Formula	Symmetry	System	measured	Theory	Remark	Energy of formation [eV per atom]
La2O2S	Amm2	-	La2O2S (P-3m1): formation enthalpy -1724 kJ/mol (powder, average of compiled experimental values)	DFT-r2SCAN	-	-3.4
Fe(SeO4)Cl	P4/nmm	-	-	r2SCAN+U	-	-1.0
Fe2Ni2Cu	C2/m	-	-	DFT-r2SCAN	-	0.0
Ir2OsO6	P42/mnm	-	-	DFT-PBEsol	-	-0.9
TiW2Mn	P4/nmm	-	-	DFT-PBEsol	-	-0.1
Ta3Hg	Pm-3n	-	-	DFT-HSE06	-	0.2
MoRuCu	I4mm	-	-	DFT-r2SCAN	-	0.2
Ca2PtRuO6	C2/m	-	-	DFT-r2SCAN	-	-1.9
MgZnC	P4/mmm	2 + 2 superlattice	-	PET-OMat-S (machine-learned potential)	-	0.5
Ta3NbC4	Fmm2	-	-	rMS-RPBEl	doubtful: it includes the strain energy of another functional's geometry	-0.2
LaZrTaN3	P21/m	-	-	DFT-r2SCAN	-	-1.6
Ge5S2Se2Te	R3m	-	-	LAK	doubtful: it includes the strain energy of another functional's geometry	-0.1
Mg2Ir2Sn	C2/c	-	-	DFT-r2SCAN	-	-0.3
K3TlAc2O6	C2/m	-	-	DFT-r2SCAN	-	-2.2
Sn16Te7O40	P1	-	-	r2SCAN+rVV10	-	-1.7
La4InSbSe2	P2/m	-	-	DFT-HSE06	-	-1.6
C3H5AuClN	P21/m	-	-	r2SCAN+D4	doubtful: it includes the strain energy of another functional's geometry	-0.1
Fe13O20	P21/c	-	-	r2SCAN+U	-	-1.6
Pd2S	P21212	-	-	r2SCAN+rVV10	-	-0.3
Nb3Mn2Fe	P4/mmm	-	-	DFT-r2SCAN	-	0.0
NbxMn1−xNiP (x = 0.75)	Pnma	disordered solid solution	-	DFT-r2SCAN	-	-0.8
V2Ru	I4/mmm	-	-	DFT-PBEsol	-	-0.3
Li3Nb4VO12	P1	-	-	r2SCAN+U	-	-2.8
NH4H2PO3	P21/c	-	-	r2SCAN+rVV10	-	-1.1
CuGaSeS	Cc	-	-	r2SCAN+rVV10	-	-0.6
TlNb(AsO4)2	P-3m1	-	-	DFT-r2SCAN	-	-1.7
GeP2	Pbam	-	-	DFT-r2SCAN	-	0.0
ZnSi	P21/m	-	-	DFT-r2SCAN	-	0.2
In2Al3N4Sb	Cm	-	-	r2SCAN-L	doubtful: it includes the strain energy of another functional's geometry	-0.6
Sc2NiIn	P4/mmm	-	-	MACE-MPA-0 (machine-learned potential)	-	-0.5
Au2ZnSiS3Te	Cm	-	-	DFT-PBEsol	-	-0.2
KRhO2	R-3m	-	-	RPA@r2SCAN	-	-1.3